Computed values

- MgCuGa (P-62m): DFT (r2SCAN) (remark: metallic, and in good metals electrons carry most of the heat) electronic thermal conductivity κe at 300 K estimated using the Wiedemann-Franz law 61 W/m·K, B/G 1.90, longitudinal wave speed cL 4.97 km/s, transverse wave speed cT 2.76 km/s, average elastic wave velocity vm 3.08 km/s, TD 368 K, theoretical minimum κL 0.94 W/m·K
- LaRu2Si2 (I4/mmm, tetragonal): DFT (r2SCAN) (remark: metallic, and in good metals electrons carry most of the heat) electronic thermal conductivity κe at 300 K estimated using the Wiedemann-Franz law 44 W/m·K, B/G 1.58, longitudinal wave speed cL 5.60 km/s, transverse wave speed cT 3.28 km/s, average elastic wave velocity vm 3.64 km/s, TD 414 K, theoretical minimum κL 0.99 W/m·K [observed: Debye temperature = 320 K (polycrystal, calorimetric, low-temperature specific heat)]
- LaZrNi4Ga2 (P-6m2, hexagonal): DFT (r2SCAN) (remark: metallic, and in good metals electrons carry most of the heat) electronic thermal conductivity κe at 300 K estimated using the Wiedemann-Franz law 18 W/m·K, B/G 3.34, longitudinal wave speed cL 4.57 km/s, transverse wave speed cT 2.12 km/s, average elastic wave velocity vm 2.38 km/s, TD 281 K, theoretical minimum κL 0.77 W/m·K
- In3Se2 (R-3m, rhombohedral): r²SCAN+rVV10 (remark: metallic, and in good metals electrons carry most of the heat) κe at 300 K (Wiedemann–Franz, r2SCAN) 17 W/m·K, B/G 1.98, longitudinal wave speed cL 3.31 km/s, transverse wave speed cT 1.82 km/s, average elastic wave velocity vm 2.03 km/s, TD 203 K, theoretical minimum κL 0.44 W/m·K